How well do first-principles methods describe w-BN (P63mc)?

Formation energy. Calculations give -1.301 eV/atom with r2SCAN, -1.376 eV/atom with vdW-DF-cx, -1.348 eV/atom with PET-OMat-S+D3(BJ) (machine-learned potential), -1.368 eV/atom with PET-OMAD-S (machine-learned potential), -1.337 eV/atom with rev-vdW-DF2, -1.658 eV/atom with vdW-DF-C09, -1.593 eV/atom with LDA, -1.246 eV/atom with PET-OMat-S (machine-learned potential), -1.275 eV/atom with HSE06, -1.367 eV/atom with PBEsol, -1.178 eV/atom with PBE, -1.285 eV/atom with RPBE, -1.365 eV/atom with HSE06+D3 and -1.237 eV/atom with rVV10. In the lab it is -262 kJ/mol, or -1.36 eV/atom (formation enthalpy, w-BN (wurtzitic), 298 K, derived from measured w-BN to h-BN transformation enthalpy, differential scanning calorimetry) and -263.2 kJ/mol, or -1.364 eV/atom (formation enthalpy, powder, 298.15 K, fluorine bomb calorimetry).

Heat capacity at 300 K. Calculations give 16.36 J/(K mol BN) with PBEsol, 16.7 J/(K mol BN) with PBE, 16.14 J/(K mol BN) with r2SCAN and 17.09 J/(K mol BN) with PET-OMAD-S (machine-learned potential). In the lab it is 16.63 J/(mol K) (heat capacity, wurtzite, 298 K).

Thermal expansion at 300 K. Calculations give 1.642 10⁻⁶/K with PBEsol, 1.823 10⁻⁶/K with PBE, 1.825 10⁻⁶/K with PET-OMAD-S (machine-learned potential) and 1.621 10⁻⁶/K with r2SCAN. Experiment gives 2.7 10⁻⁶/K (wurtzite, 296 K).

Bulk modulus. Calculations give 392 GPa with r2SCAN, 372.2 GPa with PBE, 402.1 GPa with LDA, 375 GPa with rev-vdW-DF2, 361.8 GPa with rVV10, 364.4 GPa with PET-MAD-S 1.6 (machine-learned potential), 375.1 GPa with PW91, 431.9 GPa with MACE-MPA-0+D3(BJ) (machine-learned potential), 368.9 GPa with PET-MAD-S 1.6+D3(BJ) (machine-learned potential), 378.2 GPa with PET-OMat-S+D3(BJ) (machine-learned potential), 360.1 GPa with PET-OMat-S (machine-learned potential), 379.5 GPa with SevenNet-l3i5 (machine-learned potential), 388.4 GPa with GFN1-xTB (tight binding) and 386.3 GPa with PBEsol. Measurements give 400 GPa (wurtzite, 300 K), 375 GPa (synchrotron powder diffraction in a diamond anvil cell to 66 GPa) and 410 GPa (wurtzite).

Lattice constant c. Calculations give 4.205 Å with PBEsol, 4.205 Å with r2SCAN+rVV10, 4.224 Å with PBE, 4.181 Å with LDA, 4.242 Å with rVV10, 4.212 Å with r2SCAN, 4.221 Å with rev-vdW-DF2 and 4.191 Å with HSE06. Measurements give 4.215 Å (wurtzite (B4), X-ray powder diffraction), 4.213 Å (w-BN, 298 K, X-ray structural analysis), 4.228 Å (wurtzite, XRD) and 6.661 Å (hexagonal).

Density. Calculations give 3.565 g/cm³ with LDA, 3.47 g/cm³ with vdW-DF-cx, 3.413 g/cm³ with rVV10, 3.502 g/cm³ with PBEsol, 3.464 g/cm³ with rev-vdW-DF2, 3.57 g/cm³ with HSEsol, 3.49 g/cm³ with r2SCAN, 3.5 g/cm³ with r2SCAN+rVV10, 3.53 g/cm³ with HSE06, 3.58 g/cm³ with HSE06+D3, 3.453 g/cm³ with PBE and 3.51 g/cm³ with r2SCAN+D4. In the lab it is 3.48 g/cm³ (wurtzite, 300 K).